We ran r2SCAN+U on Rb₂FeI₃Br (No. 3) and found that its ΔEf is -1.25 eV/atom. We ran PBEsol on MgZn₂Se₃ (No. 119) and found that its lowest optical-branch frequency at the BZ center (negative for an imaginary mode) is 59.11 cm-1, its mean clamped-ion dielectric constant is 6.377, its lattice thermal conductivity at room temperature, averaged over x, y and z is 11.91 W/mK, its lattice contribution to the thermal conductivity normal to the c axis at room temperature is 13.27 W/mK, its average κL at room temperature (isotopically pure) is 12.39 W/mK and its n∞ (orientational average) is 2.525. As measured, MgZn2Se3 (alloy, P63mc) has a thermal conductivity of 2.287 W/(m K) (295 K, photopyroelectric calorimetry). We ran PBEsol on RhNiAl₂ (No. 123) (remark: without LO-TO splitting) and found that its maximum zone-center phonon frequency (no LO-TO splitting) is 402 cm-1. When Mg₂Mn₂AsBr₅ (No. 164) is calculated with r2SCAN+U+rVV10, the calculated band gap is 0.52 eV. When cubic platinum dibismuthide is calculated with PET-OMAD-S (machine-learned potential), the B0 is 88 GPa. When KSn₂F₅ (potassium pentafluorodistannate(II)) (No. 2) is calculated with r2SCAN+rVV10, the calculated density is 4.27 g/cm³, the energy above the lowest-energy combination of other phases is 7 meV/atom and the cohesive energy is 4.17 eV/atom. We ran r2SCAN on CsCl-type iron monosilicide and found that its calculated density is 6.88 g/cm³ and its energy above the lowest-energy combination of other phases is 7 meV/atom. In the lab, FeSi (cubic, P213) shows a density of 6.09 g/cm³ (theoretical density). When VFeSb (No. 216) is calculated with TPSS, the volume per atom is 15.8 Å³/atom. We ran r2SCAN on NaMgBO3 (C2/m) and found that its calculated density is 2.97 g/cm³, its energy above the lowest-energy combination of other phases is -4 meV/atom and its cohesive energy is 5.54 eV/atom. We ran PBEsol on TiCu2Al (P4mm) and found that its B0 is 139 GPa. When Na2(NO3)Cl (P2/c) is calculated with r2SCAN+rVV10, the energy above the lowest-energy combination of other phases is 30 meV/atom. When CaY2Te4 (P-3m1) is calculated with HSE06, the calculated band gap is 1.78 eV. We ran r2SCAN on TaNb₄Si₃ (No. 140) and found that its ΔEf is -0.74 eV/atom. When CaBe4CN2 (P4/mmm) is calculated with r2SCAN+rVV10, the calculated band gap is 1.61 eV. When HfNb2CN2 (P-3m1) is calculated with r2SCAN, the lowest optical-branch frequency at the BZ center (negative for an imaginary mode) is 104.2 cm-1. When Sn₃Te₂I₂ (No. 166) is calculated with r2SCAN, the ΔEf is -0.37 eV/atom.